DFT results

compound; symmetry; case; lab value; functional; remark; result
CuN3; I41/amd; electrons; -; r2SCAN + spin-orbit coupling; The undoped crystal's own electrons and holes change the coefficient by 10 μV/K or more up to 10¹⁸ per cm³ at 900 K, and the second set's often at heavier doping and lower temperature too. Those values hang on the gap, and on giving electrons and holes the same relaxation time. r2SCAN usually makes a gap too narrow. HSE06 gives these bands a gap of 2.03 eV; "300 K Seebeck coefficient when doped to 1e+18 carriers per cubic centimeter -446 μV K⁻¹; 300 K Seebeck coefficient when doped to 1e+19 carriers per cubic centimeter -267 μV K⁻¹; 300 K Seebeck coefficient when doped to 1e+20 carriers per cubic centimeter -160 μV K⁻¹; 300 K Seebeck coefficient when doped to 1e+21 carriers per cubic centimeter -81 μV K⁻¹"
Sc3Pt2Mg; P4/mmm; -; -; r2SCAN+SOC; -; calculated VBM–CBM gap 0.0 eV
ordered PbZr0.75Ti0.25O3; Cm, No. 8; p-type carriers; -; r2SCAN + spin-orbit coupling; -; "maximum power factor per unit relaxation time (PF/τ) at 300 K 13 ×10¹⁰ W/(m K² s); maximum power factor per unit relaxation time (PF/τ) at 600 K 34 ×10¹⁰ W/(m K² s); maximum power factor per unit relaxation time (PF/τ) at 900 K 50 ×10¹⁰ W/(m K² s)"
chalcopyrite CuAlSe2; -; -; volume = 21.54 Å³/atom (diffraction); HSE06+D3; -; atomic volume 21 Å³ per atom
Ca6 O8 Sn1; Fm-3m, No. 225; -; -; DFT (r2SCAN); -; "modulus of rigidity (G) 71 GPa; Young modulus 174 GPa"
Ba3Sc(CO3)F7; Cmcm; (221) surface, ending in F over O, from the bulk band edges; -; DFT (r2SCAN); -; conduction band minimum below the vacuum level 1.3 eV
FeIr3; P4/mmm; +2.4% biaxial strain in the (110) plane; unstrained FeIr3 (chengdeite, Pm-3m): density = 19.3 g/cm³ (X-ray density); DFT (PBEsol); -; "cell length a 3.793 Å; c-axis length 3.853 Å; volumetric mass density 18.96 g/cm3; average nearest-neighbour interatomic distance 2.634 Å; shortest Fe nearest-neighbour distance 2.634 Å; d_max from Fe to its first coordination shell 2.729 Å"
In4 Y3; R-3, No. 148; -; -; DFT (r2SCAN); -; ΔHf -0.6 eV/atom
Co5 V3; Cmmm, No. 65; -; -; DFT (r2SCAN); -; "n(V 3d) per atom summed over filled states 4.0; occupied V 3d band centre relative to EF -2.13 eV; n(Co 3d) per atom summed over filled states 7.7; occupied Co 3d band centre relative to EF -2.80 eV"
As2 Ca1 Ni1 Ru1; I-4m2, No. 119; -; -; DFT (r2SCAN); -; "resistivity–mean free path product along the worst axis 24.1 ×10⁻¹⁶ Ω m²; current spin polarization -12 %"
Y2AlGe3; Pnma; (101) surface, ending in Y over Al and Ge; -; DFT (r2SCAN); -; direction-averaged surface stress (tensile positive) 0.1 N/m
BaNiSi2; R-3m; -; -; DFT (r2SCAN); -; "N_5d(EF) of Ba in states/(eV·Ba atom) 0.59; N_3d(EF) of Ni in states/(eV·Ni atom) 0.28; N_3p(EF) of Si in states/(eV·Si atom) 0.30"
TaZrS4; P2/m; neutral Zr vacancy, 24-atom cell; -; r2SCAN+D3(BJ); -; D(E) averaged from about 0.4 eV below to about 0.4 eV above EF 0.076 states/eV per atom
C8H13N3O5; P21; -; -; r2SCAN+rVV10 shifted to the HSE06 gap; -; "long-wavelength index of refraction 1.61; ε_inf 2.59; RI at 589 nm 1.63; Δn(λ → ∞) 0.071; birefringence at a wavelength of 589 nm 0.075; Abbe number (νd) 56"
rhombohedral Sb2Se3; -; -; -; r2SCAN+D4; -; "layer exfoliation energy 16.5 meV Å⁻²; exfoliation energy excluding the vdW contribution 4.92 meV Å⁻²"
In2SiTe; I-42d; -; -; r2SCAN+rVV10; -; "mn* parallel to the (001) plane 0.068 m_0; effective mass of electrons along the crystallographic c axis 0.078 m_0"
Ag1 C1 Sc3; I4/mcm, No. 140; -; -; DFT (r2SCAN); -; "unscreened Drude plasma frequency ħω_p 2.38 eV; energy of the lowest-lying plasmon 13.10 eV; fraction of incident sunlight absorbed by an opaque specimen 55 %; luminous transmittance T_lum for a 10 nm thin film 25 %; bandwidth of hyperbolic dispersion 0.00 eV; ⟨ε2^inter⟩ (800–2500 nm) 15"
Ag2 Te1; P212121, No. 19; -; -; r2SCAN + spin-orbit coupling; The undoped crystal's own electrons and holes change the coefficient by 10 μV/K or more up to 10²⁰ per cm³ at 300 K, up to 10²⁰ at 600 K and up to 10²⁰ at 900 K, and the second set's often at heavier doping and lower temperature too. Those values, of which some even have their sign reversed, hang on the overlap, and on giving electrons and holes the same relaxation time. r2SCAN can close a real gap. HSE06 gives these bands no gap; "Seebeck coefficient along a at zero doping and T = 300 K 2 μV K⁻¹; Seebeck coefficient along a at zero doping and T = 600 K -5 μV K⁻¹; Seebeck coefficient along a at zero doping and T = 900 K -10 μV K⁻¹; intrinsic Seebeck coefficient along the b axis at 300 K -3 μV K⁻¹; intrinsic Seebeck coefficient along the b axis at 600 K -17 μV K⁻¹; intrinsic Seebeck coefficient along the b axis at 900 K -29 μV K⁻¹"
Cd1 P2; Pna21, No. 33; (100) plane strained biaxially by -1%; unstrained Cd1 P2 (Pna21): volume = 23.07 Å³/atom (diffraction); DFT (PBEsol); -; atomic volume 23 Å³ per atom
Mn1 O6 P2; C2/c, No. 15; at a temperature of 300 K; -; r2SCAN+U; -; "third-order force as a percentage of the second-order force for classical thermal displacements 13; four-phonon percentage of the total scattering rate of heat-carrying phonons 18; Wigner coherence term as a percentage of total κL 10"
W4Se5STe2; Cm; -; -; rVV10; -; ΔHf -0.4 eV/atom
Ag2Cu3; R-3m; -; -; MACE-MPA-0 (machine-learned potential); -; ΔHf 0.2 eV/atom
Pd7SnTe2; I4/mmm; -; -; hybrid DFT (HSE06); -; calculated SOC-corrected band gap 0.00 eV
Ca1 Co1 F5; C2/m, No. 12; (001) plane strained biaxially by -1%; -; DFT (r2SCAN); -; "cell length a 7.486 Å; b-axis lattice constant 8.134 Å; c-axis length 7.486 Å; volumetric mass density 3.225 g/cm3; average nearest-neighbour interatomic distance 1.930 Å; shortest Co nearest-neighbour distance 1.832 Å"